Computed values

compound  space group  method  net magnetic moment [μB/atom]  experiment
FeCl2·2H2O  #8  r2SCAN+U+rVV10  0.0  FeH4(ClO)2 (C2/m): saturation moment per atom = 0.4722 μB (in a saturating field, 4 K, static-field magnetization)
LaLu4N5  R-3m  DFT (r2SCAN)  0.0  -